First-principles data

When half-Heusler ScPdSb is calculated with r2SCAN meta-GGA, the lattice constant a is 6.348 Å, the density is 7.092 g/cm³, the mean distance to the nearest neighbour is 2.749 Å, the shortest distance from Sc to its first shell of neighbours is 2.749 Å and the longest distance from Sc to its first shell of neighbours is 2.749 Å. We ran r2SCAN meta-GGA on RaSr2PdO5 (Immm) (uniaxial strain ε = +1.6% along [010]) and found that its lattice constant a is 3.981 Å, its lattice constant b is 6.129 Å, its lattice constant c is 11.67 Å, its density is 6.854 g/cm³, its mean distance to the nearest neighbour is 2.239 Å and its shortest distance from Ra to its first shell of neighbours is 2.993 Å. When Bi_Te (site 4 of 4) in Cd5HgS2Te4 (P3m1) (1 out of 12) is calculated with r2SCAN meta-GGA, the lattice constant a is 4.474 Å, the lattice constant c is 22.08 Å, the mean distance from the doped site to its 4 nearest neighbours is 2.813 Å and the change in volume per atom is 0.120 %. We ran HSE06 hybrid DFT on 27H-SiC (uniaxial strain ε = +1% along [11-20]) and found that its lattice constant a is 3.076 Å, its lattice constant c is 67.80 Å, its density is 3.216 g/cm³, its mean distance to the nearest neighbour is 1.882 Å, its shortest distance from Si to its first shell of neighbours is 1.881 Å and its longest distance from Si to its first shell of neighbours is 1.891 Å. When unstrained SiC (27H, P3m1) is measured, a = 3.079, c = 67.996 Å. When unstrained SiC (2H wurtzite, P63mc) is measured, the density is 3.2 g/cm³ (single crystal, X-ray density, X-ray diffraction). When SiSe2 (P-3m1) (+2.25% (0001) biaxial strain) is calculated with HSE06+D3, the lattice constant a is 3.536 Å, the lattice constant c is 6.189 Å, the density is 4.610 g/cm³, the mean distance to the nearest neighbour is 2.471 Å, the shortest distance from Se to its first shell of neighbours is 2.471 Å and the longest distance from Se to its first shell of neighbours is 2.471 Å. Experimentally, unstrained SiSe2 (phase not stated) has a density of 3.665 g/cm³. We ran HSE06 hybrid DFT on Yb (Fm-3m) and found that its lattice constant a is 5.601 Å. As measured, it has a = 5.46 Å (fcc, 298 K). We ran r2SCAN meta-GGA on Mg3Ni2In2 (R-3m) and found that its lattice constant a is 4.505 Å, its lattice constant c is 21.02 Å, its density is 5.664 g/cm³, its mean distance to the nearest neighbour is 2.659 Å and its shortest distance between two atoms is 2.601 Å. We ran r2SCAN meta-GGA on Ti4AuC2As (P-6m2) (+1.5% uniaxial strain along [11-20]) and found that its lattice constant a is 3.135 Å, its lattice constant c is 12.73 Å, its density is 7.395 g/cm³, its mean distance to the nearest neighbour is 2.281 Å, its shortest distance from C to its first shell of neighbours is 2.130 Å and its longest distance from C to its first shell of neighbours is 2.165 Å. When Na_Si in MnP-type PtSi (1 out of 16) is calculated with r2SCAN meta-GGA, the lattice constant a is 5.622 Å, the lattice constant b is 3.605 Å, the lattice constant c is 5.994 Å, the mean distance from the doped site to its 8 nearest neighbours is 2.751 Å and the change in volume per atom is 0.757 %. When Sr3NbN3 (Cmcm) is calculated with HSE06 hybrid DFT, the lattice constant a is 9.115 Å, the lattice constant b is 11.16 Å, the lattice constant c is 5.516 Å, the density is 4.707 g/cm³ and the mean distance to the nearest neighbour is 2.236 Å. We ran r2SCAN meta-GGA on beta-SeCl4 and found that its lattice constant a is 16.797 Å, its lattice constant b is 10.136 Å, its lattice constant c is 15.135 Å and its cell angle β is 116.69 degrees. We ran r2SCAN meta-GGA on MgZr3Ir2NiAlGa (Pm) (remark: doubtful: the k-mesh, or the interpolation on it, may be too coarse) and found that its lattice constant a is 7.255 Å, its lattice constant b is 3.381 Å and its lattice constant c is 7.256 Å. We ran HSE06 hybrid DFT on K2BaSnI6 (R3) (at 4 GPa) and found that its lattice constant a is 8.690 Å, its lattice constant c is 17.94 Å, its density is 4.652 g/cm³, its mean distance to the nearest neighbour is 3.144 Å, its shortest distance from I to its first shell of neighbours is 3.052 Å and its longest distance from I to its first shell of neighbours is 3.483 Å. We ran r2SCAN meta-GGA on B2 ScRu (Pm-3m) and found that its lattice constant a is 3.199 Å, its density is 7.404 g/cm³, its mean distance to the nearest neighbour is 2.771 Å and its mean distance from Sc to its 8 nearest neighbours is 2.771 Å. As measured, ScRu (Pm-3m) has a = 3.203 Å (experimental lattice constant quoted from earlier work) and a density of 7.4 g/cm³ (B2). We ran DFT (PBE) on pyrite-type PtSb2 (Pa-3) and found that its lattice constant a is 6.555 Å. Experiment gives PtSb2 (Pa-3) a = 6.44 Å. We ran r²SCAN+D3(BJ) on 1T-HfSe2 (P-3m1) (-1% uniaxial strain along [0001]) and found that its lattice constant a is 3.746 Å, its lattice constant c is 6.137 Å, its density is 7.491 g/cm³, its mean distance to the nearest neighbour is 2.661 Å, its shortest distance from Hf to its first shell of neighbours is 2.661 Å and its longest distance from Hf to its first shell of neighbours is 2.661 Å. In the lab, unstrained HfSe2 (P-3m1) shows a = 3.747 Å and a density of 7.46 g/cm³. We ran DFT (PBEsol) on MgCo6GaC2 (Fm-3m) (uniaxial strain ε = +1.5% along [111]) and found that its lattice constant a is 7.425 Å, its density is 7.656 g/cm³, its mean distance to the nearest neighbour is 2.006 Å, its shortest distance from Co to its first shell of neighbours is 1.855 Å, its longest distance from Co to its first shell of neighbours is 1.857 Å and its mean transverse strain is -0.464 %. When Sc2AsSe (P4/mmm) is calculated with r2SCAN meta-GGA, the lattice constant a is 3.865 Å and the lattice constant c is 5.458 Å. We ran HSE06 hybrid DFT on ordered PbSnSe0.5Te1.5 (R3m) and found that its lattice constant a is 4.483 Å, its lattice constant c is 44.32 Å, its density is 7.193 g/cm³, its mean distance to the nearest neighbour is 3.104 Å, its shortest distance from Se to its first shell of neighbours is 2.977 Å and its longest distance from Se to its first shell of neighbours is 3.206 Å. When ordered Cs0.5Rb0.5Ag3Te2 (C2/m) (uniaxial strain ε = +0.8% along [001]) is calculated with HSE06 hybrid DFT, the lattice constant a is 18.00 Å, the lattice constant b is 6.139 Å, the lattice constant c is 10.75 Å, the density is 4.772 g/cm³, the mean distance to the nearest neighbour is 2.874 Å and the shortest distance from Ag to its first shell of neighbours is 2.666 Å. We ran RPBE on Pd2Si (P-62m) and found that its lattice constant a is 6.559 Å and its lattice constant c is 3.557 Å. In experiments on Pd2Si (P-62m), a = 6.528, c = 3.437 Å (Fe2P type). We ran r2SCAN meta-GGA on K4InBrCl4 (Cm) and found that its lattice constant a is 14.24 Å, its lattice constant b is 6.374 Å, its lattice constant c is 10.07 Å, its density is 2.531 g/cm³, its mean distance to the nearest neighbour is 3.136 Å and its β of the conventional cell is 134.9 °. We ran r2SCAN meta-GGA on Ag_In in CaIn2 (P63/mmc) (with 4.17% silver) and found that its lattice constant a is 4.895 Å, its lattice constant c is 7.804 Å, its mean distance from the doped site to its 10 nearest neighbours is 3.183 Å and its change in volume per atom is -0.465 %. We ran r2SCAN meta-GGA on Co substituting for Ag (site 2 of 2) in Ag3PS4 (Pmn21) (1 in 12) and found that its lattice constant a is 7.659 Å, its lattice constant b is 6.755 Å, its lattice constant c is 6.504 Å, its mean distance from the doped site to its 4 nearest neighbours is 2.314 Å and its change in volume per atom is -2.036 %. When RuCoNi2Si8 (R-3m) (at 3 GPa) is calculated with r2SCAN meta-GGA, the lattice constant a is 3.787 Å, the lattice constant c is 37.83 Å, the density is 5.324 g/cm³, the mean distance to the nearest neighbour is 2.308 Å, the shortest distance from Si to its first shell of neighbours is 2.263 Å and the longest distance from Si to its first shell of neighbours is 2.904 Å. We ran r2SCAN meta-GGA on ordered In0.375Ga0.625As (R3m) (at 1 GPa) and found that its lattice constant a is 4.102 Å, its lattice constant c is 80.72 Å, its density is 5.475 g/cm³, its mean distance to the nearest neighbour is 2.479 Å, its shortest distance from Ga to its first shell of neighbours is 2.433 Å and its longest distance from Ga to its first shell of neighbours is 2.491 Å. We ran r2SCAN meta-GGA on Zr_Ti (14-fold site) in Ti6Ga2C (P-62m) (1 out of 18) and found that its lattice constant a is 6.989 Å, its lattice constant c is 3.189 Å, its mean distance from the doped site to its 2 nearest neighbours is 2.404 Å and its change in volume per atom is 1.748 %. We ran HSE06 hybrid DFT on ordered Hg0.5Zn0.5S (Pna21) (+2% (001) biaxial strain) and found that its lattice constant a is 7.052 Å, its lattice constant b is 8.179 Å, its lattice constant c is 6.468 Å, its density is 5.877 g/cm³, its mean distance to the nearest neighbour is 2.422 Å and its shortest distance from Zn to its first shell of neighbours is 2.364 Å. We ran HSE06 hybrid DFT on RbKH2S2O6 (P1) and found that its lattice constant a is 5.011 Å, its lattice constant b is 5.858 Å, its lattice constant c is 6.707 Å, its density is 2.643 g/cm³, its mean distance to the nearest neighbour is 1.546 Å and its shortest distance from S to its first shell of neighbours is 1.479 Å. We ran r2SCAN meta-GGA on AlB2As3 (P63mc) and found that its lattice constant a is 3.562 Å, its lattice constant c is 18.14 Å, its density is 4.556 g/cm³ and its mean distance to the nearest neighbour is 2.142 Å. When AgCrP2S6 (P2/c) (uniaxial strain ε = -1.2% along [001]) is calculated with r²SCAN+rVV10 (remark: not the ground state), the lattice constant a is 6.757 Å, the lattice constant b is 10.61 Å, the lattice constant c is 5.843 Å, the density is 3.411 g/cm³, the mean distance to the nearest neighbour is 2.120 Å and the shortest distance from Cr to its first shell of neighbours is 2.412 Å. Measurements on AgCrP2S6 (P2/c) find a = 6.747, b = 10.633, c = 5.886 Å (single crystal, 300 K, single-crystal X-ray diffraction, on the paper's own axes). When ScAgSSe (Cm) (-1% biaxial strain in the (010) plane) is calculated with r2SCAN meta-GGA, the lattice constant a is 6.618 Å, the lattice constant b is 3.827 Å, the lattice constant c is 6.528 Å, the density is 5.326 g/cm³, the mean distance to the nearest neighbour is 2.629 Å and the shortest distance from Ag to its first shell of neighbours is 2.649 Å.